First-principles data

At the r2SCAN+rVV10 level, MoSb₂O₆ (P1̄) shows a volume of 13.9 Å³/atom. As measured, it has a volume of 14.05 Å³/atom (diffraction). At the DFT-HSE06 level, La₄Si₂O₇Se₃ (I4₁/amd) shows a volume of 17.4 Å³/atom. According to DFT-r2SCAN, L21 Ni₂ZrSn has a volume of 15.4 Å³/atom. Experiment gives Ni2ZrSn (Fm-3m) a volume of 15.38 Å³/atom (diffraction). According to r2SCAN+SOC, D022 NbNi₃ (-0.5% uniaxial strain along [110]) has a volume of 12.0 Å³/atom. Measurements on unstrained NbNi3 (I4/mmm) find a volume of 12.14 Å³/atom (diffraction). According to DFT (LDA), Ag₂SnPbBr₆ (Cm) has a volume of 33.3 Å³/atom. At the DFT-r2SCAN level, ZrCoAs (Pnma) shows a volume of 15.1 Å³/atom. At the DFT-r2SCAN level, MnCoGa₂ (P4/mmm) shows a volume of 12.8 Å³/atom. When MnCoGa2 (Fm-3m) is measured, the volume is 12.47 Å³/atom (diffraction). At the DFT-r2SCAN level, BaAu₆Ga (R3̄m) shows a volume of 22.6 Å³/atom. According to DFT-r2SCAN, Hf6PtSn (P-3) has a volume of 20.4 Å³/atom. According to DFT-r2SCAN, Y5Ni3 (P63/mcm) has a volume of 22.6 Å³/atom. According to DFT-r2SCAN, VPdAu (Pmmn) (2 + 2 superlattice) has a volume of 15.0 Å³/atom. At the DFT-r2SCAN level, CmZnAl₃ (I4mm) shows a volume of 19.1 Å³/atom.